Sb2Te(0001)/MgO(100) was studied in r2SCAN+rVV10 (remark: this method failed a lab check: work of separation), where its work of separation W_sep equals 0.32 J m⁻².
Vac_As in cesium tetrathioarsenate (space group Pnma, no. 62) (in the growth that favours it most) was studied in r2SCAN+rVV10 with HSE06 band edges, where its formation energy at the VBM for charge state -3 equals 10.34 eV.
Within r2SCAN with HSE06 band edges, Mg_Be in BeMgSi2P4 (space group I-4, no. 82) (in the growth that favours it most) (remark: Its formation energy is below zero at every Fermi level, so either the crystal takes up this defect in bulk, or a competing phase that would limit it isn't listed) is found to have a formation energy at the VBM for charge state 0 of -0.12 eV.
Within r2SCAN+rVV10, Tl3Cr2ZrSe6 (space group C2/m) is found to have an unscreened plasma frequency of 1.70 eV, a root-mean-square Fermi velocity of 3.73 ×10⁵ m/s, a ρ·λ of 67.8 ×10⁻¹⁶ Ω m², a plasma frequency along the direction where it is lowest of 1.34 eV, a largest principal plasma frequency of 1.89 eV and a resistivity × MFP along the best axis of 57.4 ×10⁻¹⁶ Ω m².
Within r2SCAN with HSE06 band edges, Al_Si in 9R perovskite barium metasilicate (site 6c at 0 0 0.38) (remark: further charges may be stable; Its formation energy is below zero at every Fermi level, so either the crystal takes up this defect in bulk, or a competing phase that would limit it isn't listed) is found to have a no-phonon line energy for electron trapping by the defect in charge state 0 of 4.34 eV, a relaxation energy for electron capture in charge state 0 of 1.41 eV, a mean phonon energy E_ph for capture of an electron by the 0 charge state of 75 meV, a lower bound on the Huang–Rhys factor S for electron capture in charge state 0 of 18.7, a classical barrier for electron capture by multiphonon emission at a center of charge 0 of 1.52 eV and an E_em (radiative e⁻ capture, initial charge 0) of 2.93 eV.
VPd3 (space group Pm-3m) (at 600 K) was studied in DFT-r2SCAN, where its cubic anharmonicity of the forces at classical thermal amplitudes as a percentage of the harmonic term equals 24, its four-phonon percentage of the total scattering rate of heat-carrying phonons equals 15 and its 100 × κ_C/(κ_P + κ_C) equals 10.
Within DFT-r2SCAN, a random mixed crystal of ZnAl1.75Ga0.25O4 (space group Fd-3m, no. 227) is found to have an average Al–O nearest-neighbor distance of 1.91 angstrom and an average Ga–O nearest-neighbor distance of 1.98 angstrom.
Within r2SCAN+U, KFeMo2O8 (space group C2/c) is found to have an average electron effective mass of 3.70 mₑ.
Within r2SCAN+U, Rb4NpF10 (space group I4/m) is found to have a Np–F nearest-neighbor distance of 2.14 angstrom and a Rb–F nearest-neighbor distance of 2.68 angstrom.
Within r2SCAN+rVV10, C14H20Cl2N2Na2O7S2 (space group C2) is found to have a magnitude of e²qQ/h at the N site of 6.48 MHz, a highest nuclear quadrupole resonance frequency of nitrogen of 6.34 MHz, a V_zz(S) of 1.26 ×10²¹ V/m², a sulfur electric field gradient (EFG) asymmetry parameter of 0.96, a magnitude of e²qQ/h at the S site of 2.11 MHz and a highest nuclear quadrupole resonance frequency of sulfur of 1.21 MHz.
Within DFT-r2SCAN, AlCuPdSr (space group R3m, no. 160) is found to have an average partial charge on strontium by Bader partitioning of 1.38 e, an average partial charge on palladium by Bader partitioning of -1.86 e, an average partial charge on copper by Bader partitioning of -0.83 e and an average partial charge on aluminum by Bader partitioning of 1.31 e.
As measured, MgSc2Se4 (Fd-3m) has an optical gap of 2.3 eV (a weak edge, below a stronger one near 2.8 eV, at 295 K, from a Tauc plot of absorption, on a powder). spinel magnesium scandium selenide (space group Fd-3m, no. 227) was studied in DFT-HSE06, where its theoretical energy band gap equals 2.02 eV.
MnVTe3 (space group P21/m) was studied in r2SCAN+rVV10, where its V–Te nearest-neighbor distance equals 2.68 angstrom and its Mn–Te nearest-neighbor distance equals 2.71 angstrom.
Within r2SCAN+rVV10, melt-quenched amorphous Ge36Sb18Se31Si15 (remark: a learned potential made the glass) is found to have a mass density ρ_m of 4.69 g cm⁻³.
Pr4Si2O7Se3 (space group I4_1/amd, no. 141) was studied in DFT-r2SCAN, where its average Bader volume of Pr equals 18.0 Å3, its average Bader volume of Si equals 2.8 Å3, its average Bader volume of O equals 14.3 Å3 and its average Bader volume of Se equals 31.4 Å3.
Nb2P3 (space group C2/m, no. 12) was studied in PET-OMat-S (machine-learned potential), where its heat of formation equals -0.58 eV/atom.
Ni13Pt2 (space group P-1) was studied in DFT-r2SCAN, where its DOS(E_F) equals 0.94 per eV per atom.
A (010)-oriented surface of PtNa2S2 (space group Immm, no. 71) (9.9 Å film) was studied in DFT-r2SCAN, where its surface electron affinity equals 4.81 eV.
The (101) surface of Ni3P (space group I-4) (ending in Ni over Ni and NiP) was studied in DFT-r2SCAN, where its electron work function equals 4.77 eV.
Within r2SCAN+rVV10, Bi2MgCaRa (space group Cmc2_1, no. 36) is found to have a V_zz(Ra) of -7.23 ×10²¹ V/m², a radium electric field gradient (EFG) asymmetry parameter of 0.26, a V_zz(Ca) of 1.17 ×10²¹ V/m², a calcium electric field gradient (EFG) asymmetry parameter of 0.25, a magnitude of e²qQ/h at the Ca site of 1.16 MHz and a highest nuclear quadrupole resonance frequency of calcium of 0.247 MHz.
Within DFT-r2SCAN, AlZnCu (space group P2_1/m, no. 11) is found to have a ħω_p (intraband, unscreened) of 4.92 eV, a minimum unscreened ħω_p over polarizations of 3.46 eV, a lowest volume plasmon energy E_p of 14.44 eV, a Q_LSP (−ε′/ε″) at 633 nm of 0.20, a solar absorptance α_s (opaque) of 28 % and a luminous transmittance T_lum for a 10 nm thin film of 9 %.
Within DFT-r2SCAN, Pt4Ca2GeSi3 (space group P-4m2, no. 115) is found to have an unscreened plasma frequency of 4.92 eV, a root-mean-square Fermi velocity of 6.45 ×10⁵ m/s, a ρ·λ of 13.4 ×10⁻¹⁶ Ω m², a plasma frequency along the direction where it is lowest of 2.06 eV, a largest principal plasma frequency of 5.84 eV and a resistivity × MFP along the best axis of 9.54 ×10⁻¹⁶ Ω m².
Within DFT-r2SCAN, Cs3ZnH5 (space group I4/mcm) is found to have a heat of formation of -0.33 eV/atom.
CrAsTe (space group P213) was studied in r2SCAN and PBEsol+U (remark: signs depend on the cell's orientation), where its piezoelectric tensor component e14 equals 0.06 C m⁻².